formula & space group & system & functional & remark & result & measured \\
\hline
double perovskite strontium aluminum niobate & - & strontium vacancy (VSr) & r2SCAN with HSE06 band edges & further charges may be stable & number of unpaired electrons in the +2 charge state 0.00; number of unpaired electrons in the -1 charge state 1; number of unpaired electrons in the -2 charge state 0.00 & - \\
YSbS$_{3}$ & P2$_{1}$/m & tin replacing antimony (SnSb), in the growth that favours it most & r2SCAN+rVV10 with HSE06 band edges & - & ΔH$_{f}$ (E$_{F}$ = E$_{VBM}$ + E$_{g}$/2) 0.25 eV & - \\
ZnCdGe2P2As2 & C2 & +4.5% shear strain between [010] and [100] & DFT (r2SCAN) & doubtful & electron band mass 0.07 m0 & - \\
NaNbO$_{3}$/KSbO$_{3}$ interface on a (001) LSAT substrate & - & - & a dielectric-dependent hybrid + spin-orbit coupling & - & valence-band edge of NaNbO$_{3}$ above that of KSbO$_{3}$ 0.455 eV; calculated bandgap of NaNbO$_{3}$ 3.539 eV; calculated bandgap of KSbO$_{3}$ 1.999 eV & - \\
LaYMgZn & F$\bar{4}$3m & - & DFT (r2SCAN) & - & closest La–Zn contact distance 3.27 angstrom; closest Y–Mg contact distance 3.27 angstrom & - \\
Ga$_{2}$Ru$_{4}$CrSc & P4/mmm, no. 123 & - & DFT (r2SCAN) & - & optical dielectric constant (real part, 633 nm) 3.7; Im(ε) at 633 nm 30 & - \\
BaLu$_{2}$Se$_{4}$ & Pnma & - & DD-RSH-CAM with spin-orbit coupling & - & calculated E$_{g}$ 2.40 eV & - \\
copper aluminium disulphide & Pmn2$_{1}$ & - & WC & - & V/N 18.4 Å³ per atom & CuAlS2 (I-42d): volume = 18.57 Å³/atom (diffraction) \\